RhAu2Zn5 in I4/mmm
functional: r2SCAN
E_above_hull: 34 meV/atom
cohesive energy: 2.73 eV/atom
DOS at E_F: 0.25 per eV per atom
unrenormalized Sommerfeld coefficient γ_0: 4.64 mJ/(mol K²)
mass density: 11.7 g cm⁻³
DFT+SOC formation energy: -0.281 eV/atom

orthorhombic Zn2AgF5 in Cmcm
functional: r2SCAN, harmonic, at constant volume
lattice specific heat at 298 K in the harmonic approximation (r2SCAN): 176.8 J/(mol K)

orthorhombic AlGaAu3 in Pmmn
functional: r2SCAN
E_above_hull: 56 meV/atom
cohesive energy: 3.57 eV/atom
DOS at E_F: 0.24 per eV per atom
unrenormalized Sommerfeld coefficient γ_0: 2.80 mJ/(mol K²)
mass density: 12.79 g cm⁻³
DFT+SOC formation energy: -0.241 eV/atom

HfNiAs2, (001)-cut slab, around 13 Å in thickness, indices relative to the ordered structure's axes
functional: PBEsol+DMFT
electronic heat capacity coefficient: 7.388 mJ/(mol K²)

orthorhombic PdFe2Zr6 in Immm
functional: r2SCAN
E_above_hull: 124 meV/atom
cohesive energy: 5.39 eV/atom
DOS at E_F: 0.91 per eV per atom
unrenormalized Sommerfeld coefficient γ_0: 19.26 mJ/(mol K²)
mass density: 7.23 g cm⁻³

tetragonal Zn4Cu3MgLa2 in P-4m2
functional: r2SCAN
E_above_hull: 70 meV/atom
cohesive energy: 2.94 eV/atom
DOS at E_F: 0.67 per eV per atom
unrenormalized Sommerfeld coefficient γ_0: 15.9 mJ/(mol K²)
mass density: 6.53 g cm⁻³

cubic CuIr2Si in Fm-3m
functional: r2SCAN
E_above_hull: 67 meV/atom
cohesive energy: 6.06 eV/atom
DOS at E_F: 0.28 per eV per atom
unrenormalized Sommerfeld coefficient γ_0: 2.64 mJ/(mol K²)
mass density: 15.56 g cm⁻³
DFT+SOC formation energy: -0.332 eV/atom

rhombohedral Ta5Ti2 in R-3m, ε_[11-20] = -1%, uniaxial
functional: PBEsol+DMFT
electronic heat capacity coefficient: 32.144 mJ/(mol K²)

monoclinic PdAg3Cl6F2 in C2/m
functional: r2SCAN
E_above_hull: 55 meV/atom
cohesive energy: 2.61 eV/atom
DOS at E_F: 0.20 per eV per atom
unrenormalized Sommerfeld coefficient γ_0: 5.6 mJ/(mol K²)
mass density: 4.43 g cm⁻³

Ta8VCrC8 in P4/m
functional: PBEsol+DMFT
electronic heat capacity coefficient: 47.34 mJ/(mol K²)

tetragonal ordered SnSe0.8S0.2 in I4/mmm
functional: r2SCAN+rVV10
E_above_hull: 58 meV/atom
cohesive energy: 3.55 eV/atom
DOS at E_F: 0.013 per eV per atom
unrenormalized Sommerfeld coefficient γ_0: 0.06 mJ/(mol K²)
mass density: 5.95 g cm⁻³
DFT+SOC formation energy: -0.419 eV/atom

tetragonal Ga5FeU in P4/mmm
functional: r2SCAN
E_above_hull: 0.0 meV/atom
cohesive energy: 3.79 eV/atom
DOS at E_F: 0.46 per eV per atom
unrenormalized Sommerfeld coefficient γ_0: 7.63 mJ/(mol K²)
mass density: 8.65 g cm⁻³
DFT+SOC formation energy: -0.314 eV/atom
expt.: Sommerfeld coefficient = 37.03 mJ/(mol K²)